[r2SCAN+rVV10] monoclinic C4H6CuN8 (P21/c, monoclinic): magnetic moment = 0.1 μB/atom
[DFT (r2SCAN)] Hf4C3O (Pm-3m): mean atomic volume = 12 Å3/atom
[DFT (r2SCAN)] tetragonal LaSn6Y (P4/mmm, tetragonal): resistivity × MFP, worst axis = 11.2 ×10⁻¹⁶ Ω m²
[optB88-vdW] monoclinic HfPtSe6Zr (Cm, monoclinic): calculated minimum direct band gap = 0.760 eV
[DFT (r2SCAN)] tetragonal CuHfPt2 (I4/mmm, tetragonal): 5d-projected local density of states at the Fermi level per eV per hafnium atom = 0.61, 5d-projected local density of states at the Fermi level per eV per platinum atom = 0.14, 3d-projected local density of states at the Fermi level per eV per copper atom = 0.097
[DFT (r2SCAN)] orthorhombic O5Sc2Ti (Cmc21, orthorhombic), (1 1 0) facet: surface energy σ = 0.9 J m⁻²
[r2SCAN+rVV10] monoclinic C8H24Cl2S2Sb2Sn (P21/c, monoclinic): mean net atomic charge of Sn from Bader analysis = 1.76 e, mean net atomic charge of C from Bader analysis = -0.45 e, mean net atomic charge of Sb from Bader analysis = 1.74 e, mean net atomic charge of H from Bader analysis = 0.07 e, mean net atomic charge of S from Bader analysis = -0.91 e, mean net atomic charge of Cl from Bader analysis = -0.74 e
[BEEF-vdW] YInSe2 (R3m): harmonic mean of the directional hole effective masses = 0.271 m₀
[DFT (r2SCAN)] tetragonal IrSb2Ti4 (I4/mcm, tetragonal): n(Ti 3d) per atom summed over filled states = 2.9, band center ε_3d − EF of occupied Ti states = -1.86 eV, n(Ir 5d) per atom summed over filled states = 7.9, band center ε_5d − EF of occupied Ir states = -3.85 eV, n(Sb 5s) per atom summed over filled states = 1.6, band center ε_5s − EF of occupied Sb states = -9.91 eV
[DFT (r2SCAN)] monoclinic Ag2Cr2S6Si (C2/m, monoclinic): effective mass mn* for electrons 13° away from [101] = 1.8 m₀, b-axis electron effective mass = 2.3 m₀, effective mass mn* for electrons 23° away from [10−1] = 2.4 m₀
[r2SCAN with spin–orbit coupling] monoclinic CaGeSe2 (Pm, monoclinic), CB electrons (remark: The undoped crystal's own electrons and holes change the coefficient by 10 μV/K or more up to 10¹⁸ per cm³ at 900 K, and the second set's often at heavier doping and lower temperature too. Those values hang on the gap, and on giving electrons and holes the same relaxation time. r2SCAN usually makes a gap too narrow. HSE06 gives these bands a gap of 1.05 eV): maximum power factor divided by relaxation time at 300 K with a Seebeck coefficient magnitude of at least 100 μV/K = 4.3 ×10¹⁰ W/(m K² s), maximum power factor divided by relaxation time at 600 K with a Seebeck coefficient magnitude of at least 100 μV/K = 14 ×10¹⁰ W/(m K² s), maximum power factor divided by relaxation time at 900 K with a Seebeck coefficient magnitude of at least 100 μV/K = 46 ×10¹⁰ W/(m K² s)
[hybrid DFT (HSE06)] orthorhombic C3Si2Zr (Imm2, orthorhombic), +3% [010] uniaxial strain, lateral dimensions fixed: calculated minimum direct band gap = 1.154 eV, energy relative to the unstrained structure = 11.63 meV per atom, uniaxial stress σ (positive in tension) = 10.03 GPa
[DFT (r2SCAN)] orthorhombic B4DyMo (Pbam, orthorhombic): K0 = 224 GPa
[DFT (r2SCAN)] tetragonal AuNbNiTi (P4mm, tetragonal): resistivity × MFP, worst axis = 19.6 ×10⁻¹⁶ Ω m²
[DFT (r2SCAN)] trigonal BaIrMgO6 (P312, trigonal): mean net atomic charge of Ba from Bader analysis = 1.71 e, mean net atomic charge of Mg from Bader analysis = 1.76 e, mean net atomic charge of Ir from Bader analysis = 2.59 e, mean net atomic charge of O from Bader analysis = -1.01 e
[TM] hexagonal CrPt3 (P63/mmc, hexagonal): DOS within ~0.4 eV of EF = 1.313 states/eV per atom, spin polarisation of the electronic states near the Fermi level = 51.50 %, highest spin moment of any atom = 2.645 μ_B; vs experimental value: CrPt3 (Pm-3m): ordered moment 2.88 μB (for Cr, polarized neutron diffraction)